Formula, Symmetry, System, Functional, Remark, Result, experiment
C4H16Ga2MnN4S4, C2/c, -, r2SCAN+rVV10, -, G 11.9 GPa; tensile modulus 30.5 GPa; lateral contraction ratio ν 0.28; theoretical density 2.26 g/cm^3; bulk modulus B 22.3 GPa; universal anisotropy index (5G_V/GR + KV/KR − 6) 0.70, -
C19H15N3, P-1, -, r2SCAN+rVV10, -, hull distance 194 meV atom⁻¹; cohesive energy (E_coh) 5.27 eV/atom; theoretical density 1.37 g/cm^3, -
RbGeSbSe3, P21/m, -, r2SCAN+rVV10, -, first-neighbor distance r(Ge–Se) 2.46 Å; first-neighbor distance r(Sb–Se) 2.77 Å; first-neighbor distance r(Rb–Se) 3.46 Å, -
BaAgSeF, P4/nmm, holes, HSE06 with spin–orbit coupling, -, S at carrier concentration 1e+18 cm⁻³ and T = 300 K 519 μV K⁻¹; S at carrier concentration 1e+19 cm⁻³ and T = 300 K 322 μV K⁻¹; S at carrier concentration 1e+20 cm⁻³ and T = 300 K 136 μV K⁻¹; S at carrier concentration 1e+21 cm⁻³ and T = 300 K 51 μV K⁻¹, -
Li2MgCoCl6, R3, -, r2SCAN+U, -, hull distance 35 meV atom⁻¹; theoretical density 2.64 g/cm^3, -
Ni2Ga, P63/mmc, -, DFT (r2SCAN), -, average volume per atom 11 Å³ per atom, -
La2Rh4FeBi3, P-4m2, -, PET-OMat-S (machine-learned potential), not the ground state, arithmetic mean of the Voigt and Reuss shear moduli 25.99 GPa; modulus of elasticity (Hill average) 71.88 GPa; elastic stiffness c11 134.5 GPa; elastic stiffness c12 70.69 GPa; elastic stiffness c13 94.75 GPa; elastic stiffness c33 138.9 GPa, -
CdZnAsI, R3m, -, r2SCAN+rVV10, -, number of electrons in occupied 4p states per As atom 4.5; VBM-referenced center of mass of the occupied As 4p partial DOS -2.46 eV; number of electrons in occupied 5p states per I atom 5.5; VBM-referenced center of mass of the occupied I 5p partial DOS -3.83 eV, -
Ru2Rh6Pt, C2/m, -, DFT (r2SCAN), -, hyperbolic spectral bandwidth Δ(ħω) 0.00 eV; mean interband ε″ (800–2500 nm) 102, -
Rb2TlRhBr6, Fm-3m, -, r2SCAN+rVV10, -, first-neighbor distance r(Rh–Br) 2.49 Å; first-neighbor distance r(Tl–Br) 3.00 Å; first-neighbor distance r(Rb–Br) 3.89 Å, -
CaCu5-type LaCo5, -, -, DFT (r2SCAN), -, theoretical density 8.16 g/cm^3; cohesive energy (E_coh) 4.55 eV/atom; DOS at EF 0.829 per eV per atom, density = 8.03 g/cm³ (X-ray density)
ZnInGeAs3, Cm, "Sn dopant on an In site, in the growth that favours it most", r2SCAN+rVV10 with HSE06 band edges, -, formation energy in the +1 charge state with the Fermi level at the valence band maximum -0.18 eV; formation energy in the 0 charge state with the Fermi level at the valence band maximum 0.12 eV, -
NiAs-type nickel polonide, -, -, DFT (r2SCAN), -, average volume per atom 20 Å³ per atom, -
SrPt2P3, P21/c, -, DFT (r2SCAN), -, average QTAIM atomic volume of Sr 20.6 Å^3; average QTAIM atomic volume of Pt 25.8 Å^3; average QTAIM atomic volume of P 19.5 Å^3, -
Sc4PS3, Cmmm, -, DFT (r2SCAN), -, E_form -2.0 eV/atom, -
CaAu2Al2, P4/nmm, -, DFT (r2SCAN), -, "plasma energy ħω_p 5.28 eV; root mean square (RMS) electron velocity on the Fermi surface 7.44 ×10⁵ m/s; ρλ 13.5 ×10⁻¹⁶ Ω m²; ωp,min 3.08 eV; ħω_p (max) 6.09 eV; resistivity scaling figure of merit ρλ for the best axis 10.2 ×10⁻¹⁶ Ω m²", -
Mg5Rh2, P63/mmc, -, DFT (r2SCAN), -, average volume per atom 18 Å³ per atom, volume = 18.09 Å³/atom (diffraction)
SmPd2Si, Pnma, -, DFT (r2SCAN), "metallic, and in good metals electrons carry most of the heat", "Pugh's ratio B/G 2.82; longitudinal acoustic velocity 4.62 km/s; transverse speed of sound 2.27 km/s; mean sound speed 2.54 km/s; Debye temperature 289 K; κL,min 0.74 W m⁻¹ K⁻¹", -
BaMn2Bi2(101) surface, I4/mmm, "Bi-terminated, with Mn beneath, from the bulk band edges", r2SCAN+rVV10, -, E_vac − E_CBM 4.0 eV, -
PtRhTe6, R-3, -, r2SCAN+rVV10, -, unscreened free-electron (Drude) plasma energy 3.80 eV; smallest principal value of unscreened ħω_p 3.16 eV; lowest plasmon energy 17.98 eV; plasmonic figure of merit −ε′/ε″ at 633 nm 0.00; solar absorptivity of the opaque material 37 %; visible light transmittance of a 10 nm film 15 %, -
HfZr2C2(013) surface, Fddd, -, DFT (r2SCAN), -, work function 3.4 eV, -
NiAlAs, F-43m, on the lattice of NiAlP, DFT (PBEsol), -, lowest zone-centre optic mode frequency (negative when imaginary) 254.6 cm^-1, -
SrPtZn6, P4/mmm, -, DFT (r2SCAN), -, Fermi-level density of states 0.45 per eV per atom, -
Rb4LaCe3S8, R-3m, at 600 K, r2SCAN+rVV10, -, phonon frequency below which 50% of the heat is carried for a grain size of 100 nm 54 cm^-1; phonon frequency below which 90% of the heat is carried for a grain size of 100 nm 110 cm^-1, -